Calculated properties

1. La2CrRhO6 (I4/m): DFT (PBE) largest atomic moment 2.24 μB, magnetisation 0.29 T, size of the spin polarisation at Fermi level 100 %, lead of parallel spins over the best other order 0.0 meV per magnetic atom
2. rhombohedral carbon (No. 166): rev-vdW-DF2 density 2.223 g/cm³, mean distance to the nearest neighbour 1.425 Å, lattice constant a 2.468 Å, lattice constant c 20.41 Å, shortest distance from C to another atom 1.425 Å [experimental value: C (phase not stated): density = 3.52 g/cm³ (denser of two forms listed)]
3. rhombohedral strontium nitride iodide (No. 166): PET-OMAD-S (machine-learned potential) bulk modulus 44 GPa
4. tetragonal LaGdCuO₄ (No. 107), ε_biax = +1.5% in the (001) plane: DFT (PBE) magnetic moment 0.99 μB/atom
5. orthorhombic chromium monoboride: r2SCAN meta-GGA magnetic moment 0.00 μB/atom
6. Li6NbPS8 (F-43m): HSE06 hybrid DFT calculated least direct gap 3.93 eV
7. tetragonal Cs₂PdBr₄Cl₂ (No. 139): r2SCAN+rVV10 formation energy -1.30 eV/atom
8. cubic Li₄I₃Cl (No. 221): DFT (PBEsol) (remark: doubtful: the cell and its end members may not have kept one structure) energy of mixing from LiCl and LiI in the Fm-3m structure 52.95 meV/atom
9. zincblende gallium arsenide (No. 216), P = 6 GPa: GFN1-xTB (tight binding) volume 22.1 Å³/atom [experimental value: GaAs (F-43m) at ambient pressure: volume = 22.59 Å³/atom (diffraction)]
10. orthorhombic PaIrGa₂ (No. 63): DFT (PBEsol) magnetic moment 0.00 μB/atom
11. cubic Bi₂Si₃As₂O₁₂ (No. 199): r2SCAN meta-GGA formation energy -2.11 eV/atom
12. SnW3Se6Te2 (Pm): PBE+D3(BJ) density 8.554 g/cm³, mean distance to the nearest neighbour 2.588 Å, lattice constant a 6.193 Å, lattice constant b 3.406 Å, lattice constant c 12.88 Å, β of the conventional cell 90.57 °
13. ScFeCl6, sheet: DFT (PBEsol) largest spin moment on one atom 3.816 μB
14. tetragonal KPt₄Ge₂ (No. 141): r2SCAN meta-GGA density 12.53 g/cm³, energy above competing phases 49 meV/atom, cohesive energy 4.85 eV/atom, states at Fermi level 0.41 per eV per atom
15. tetragonal SrCd₄ (No. 139): DFT (PBEsol) calculated band gap 0.00 eV
16. trigonal CaCd₂As₂ (No. 164): DFT (PBEsol) calculated band gap 0.27 eV
17. hexagonal LiMn₆Ga₂Ge₄ (No. 191), double counting: fixed, kelvin: 600: PBEsol+DMFT at 600 K with a fixed double counting, paramagnetic paramagnet's gap by DMFT 0.0 eV, paramagnet's largest lasting local moment along one axis by DMFT 2.2 μB, largest instantaneous local moment along one axis by DMFT 2.74 μB
18. orthorhombic AgSbP₁₄ (No. 62): HSE06 hybrid DFT calculated band gap 1.85 eV
19. sphalerite zinc selenide: LAK hole mass (harmonic mean over directions) 0.317 m_e [experimental value: hole mass = 0.6 m_e (zincblende, 300 K)]
20. cubic ScRuH₃ (No. 221), element: H: a learned potential, harmonic, on a structure that the potential relaxed and DFT didn't lowest optical phonon at Γ (negative if imaginary) by a learned potential 133 cm⁻¹, highest phonon at Γ without the LO shift by a learned potential 1624 cm⁻¹, lowest phonon among the waves that double the cell (negative if imaginary) by a learned potential -342 cm⁻¹, most imaginary phonon (negative, or 0 if there is none) by a learned potential -342 cm⁻¹, top of the phonon spectrum by a learned potential 1903 cm⁻¹
21. SnBiSbS₄, two-dimensional (2D) nanosheet, 180°-twisted bilayer with S directly above non-interfacial S: DFT-LDA binding energy of the two layers 0.287 J/m²
22. orthorhombic Ca₂Ni₃B₆ (No. 65): DFT (PBE) bulk modulus 156 GPa
23. CuAu-ordered GaAlN₂, ε_biax = +1% in the (001) plane: PBE+D3 volume 11.1 Å³/atom
24. H–Si(O)–Si–F dimers at +0.5% strain: VASP (PBE, half hole) Si 2p shift of the right atom 0.86 eV
25. ZnTi3Nb2O12 (Cmmm): HSE06 hybrid DFT calculated least direct gap 3.46 eV
26. L12 Pt₃In (No. 221), ε_biax = -1% in the (001) plane: r2SCAN meta-GGA resistivity times mean free path, ρλ (in the basal plane) 9.249 10⁻¹⁶ Ω m², resistivity times mean free path, ρλ (along c) 10.04 10⁻¹⁶ Ω m², energy relative to the unstrained cell 2.740 meV/atom, mean in-plane stress, positive in tension -2.725 GPa
27. tetragonal Rb₂CdF₄ (No. 139): r2SCAN+rVV10 change of the mean refractive index with pressure 5.69 10⁻³ per GPa, largest stress-optic coefficient 2.72 per TPa, largest acousto-optic figure of merit for longitudinal sound 1.64 10⁻¹⁵ s³/kg, largest Brillouin figure n⁷p²/ρv 38.1 10⁻⁹ m² s/kg
28. Mg2PdB2 (P63/mmc): r2SCAN meta-GGA volume 12.3 Å³/atom
29. SnPt2S6, Se substituting for S (next to 1 Pt and 2 Sn) in a sheet, 1 in 18: DFT (PBEsol) (remark: doubtful) electron affinity 4.64 eV
30. tetragonal zinc tetracyanoplatinate (No. 129): r2SCAN meta-GGA volume 17.9 Å³/atom
31. NdYTe3 (Cmcm): r2SCAN meta-GGA density 6.11 g/cm³, energy above competing phases 20 meV/atom
32. monoclinic La₂BrCl₅ (No. 6): HSE06 hybrid DFT calculated band gap 5.43 eV